Computed values

zinc-blende BePo in F-43m | r2SCAN | occupation n_6p per Po atom: 4.0 | occupied Po 6p band center relative to the valence band maximum: -2.86 eV
InLa2Te in Fm-3m | HSE06 | calculated VBM–CBM gap: 0.00 eV
YbCu4Cd in F-43m, (100) surface, ending in half a plane of Cd over 2 Cu | r2SCAN | vacuum work function: 4.13 eV
O2SnZn in P2_1/m | MACE-MPA-0+D3(BJ) (machine-learned potential) | lowest zone-center optical phonon frequency (negative if imaginary): 61.56 1/cm
Cl6RaSn2 in C2/m | r2SCAN+rVV10 shifted to the HSE06 gap | lowest photon energy with direct absorption coefficient α_dir ≥ 1 μm⁻¹: 4.02 eV | calculated absorption onset relative to the band gap: 0.06 eV | lowest photon energy with direct absorption coefficient α_dir ≥ 10 μm⁻¹: 4.12 eV | α at 589 nm (direct transitions only): 0.00 per μm | maximum theoretical PV efficiency for a 0.5-micrometer-thick absorber (direct absorption only): 0.0 %
Cu2Ni3Y in P6/mmm, +0.75% biaxial strain in the (0001) plane | HSE06 | lowest zone-center optical phonon frequency (negative if imaginary): 44.62 1/cm
gamma-Si3N4 in Fd-3m, self-trapped hole | r2SCAN (remark: no self-trapped carrier was found) | trapping energy: 0.00 eV
Ba3Ca13 in Amm2 | r2SCAN | unscreened plasma frequency: 1.59 eV | r.m.s. Fermi speed: 2.23 ×10⁵ m/s | interconnect figure of merit ρλ: 46.7 ×10⁻¹⁶ Ω m² | plasma frequency along the direction where it is lowest: 1.51 eV | plasma frequency along the direction where it is highest: 1.64 eV | resistivity scaling figure of merit ρλ for the best axis: 44.4 ×10⁻¹⁶ Ω m²
HfN3Ti2 in Immm | PBEsol | atomic volume: 10.1 Å³ per atom
Sr2ErCu2GaO7 in Ima2 | r2SCAN | bulk modulus B_0: 120 GPa
HgRb2SnTe4 in I-42m, at 300 K | r2SCAN+rVV10 | lattice thermal conductivity (κ_l) along [100]: 0.53 W/(m K) | κ_L,b: 0.53 W/(m K) | c-axis phonon thermal conductivity k_ph: 0.97 W/(m K)
Al3MgRh4 in Cmmm, +1% biaxial strain in the (001) plane | r2SCAN | electronic DOS in a window of about ±0.2 eV centered on the Fermi energy: 0.175 states/eV per atom | ΔE vs. the undeformed cell: 2.960 meV/atom | ⟨σ_∥⟩ (tension positive): 3.641 GPa
LiUO2(PO4)·4H2O in P4/n | r2SCAN+rVV10 | elastic constant C16: -7.9 GPa
neptunium diboride in P6/mmm | PET-OMat-S (machine-learned potential) | atomic volume: 10.8 Å³ per atom; vs lab value: volume 11.49 Å³/atom (diffraction)
MnF4 in I41md | r2SCAN+U | DOS effective mass m_d* of the conduction band: 4.9 m₀ | effective conduction band density of states (300 K): 2.7e+20 cm^-3 | splitting between the lowest CB and the next like-spin CB: 0.05 eV | energy separation to the opposite-spin conduction band minimum: 1.11 eV | m_h: 7.3 m₀ | m_h* (DOS): 4.1 m₀
GaIrSr in P4/nmm, iridium-193 Mössbauer spectra | r2SCAN | iridium isomer shift referenced to metallic iridium: -0.16 mm/s
AgCu2Pd in P4/mmm | r2SCAN | Pd 4d partial density of states at the Fermi level per eV per Pd atom: 0.17 | Cu 3d partial density of states at the Fermi level per eV per Cu atom: 0.11 | Ag 4d partial density of states at the Fermi level per eV per Ag atom: 0.047
film of Sb2S3 (100) on Ca3SiO (100) | r2SCAN+rVV10 | work of separation W_sep: 1.25 J m-2 | minimum atom–atom distance between film and substrate: 2.48 angstrom
interface between MoSi2 and ZnSe (110) | r2SCAN | interfacial energy: 2.03 J m-2
CuMg2O8V2 in P2_1/c | r2SCAN | Cu local moment: 0.66 Bohr magnetons
CaPdPtAl2 in P4/nmm | r2SCAN (remark: metallic, and in good metals electrons carry most of the heat) | Pugh's ductility index (B/G): 4.95 | P-wave velocity V_P: 4.37 km/s | v_t: 1.74 km/s | average sound velocity: 1.97 km/s | Debye temperature: 221 K | lower limit of lattice thermal conductivity: 0.62 W/(m K)
CmOCl in P4/nmm | r2SCAN shifted to the HSE06 gap | ordinary-ray index of refraction at a wavelength of 589 nm: 2.08 | n (E ∥ c, λ = 589 nm): 2.04
Ag2CaO4 in I4_1/a, vacant silver site (Va_Ag) | HSE06 | E(3+/2+) - E_VBM: 0.32 eV | E_CBM - E(3+/2+): 2.16 eV | E(2+/1+) - E_VBM: 1.11 eV | E_CBM - E(2+/1+): 1.37 eV | E(1+/0) - E_VBM: 1.67 eV | E_CBM - E(1+/0): 0.81 eV
1T-VS2 in P-3m1 | HSE06 | largest principal hole effective mass: 3.6 m₀ | m_h* (DOS): 0.52 m₀ | 300 K effective density of valence-band states N_V: 9.3e+18 cm^-3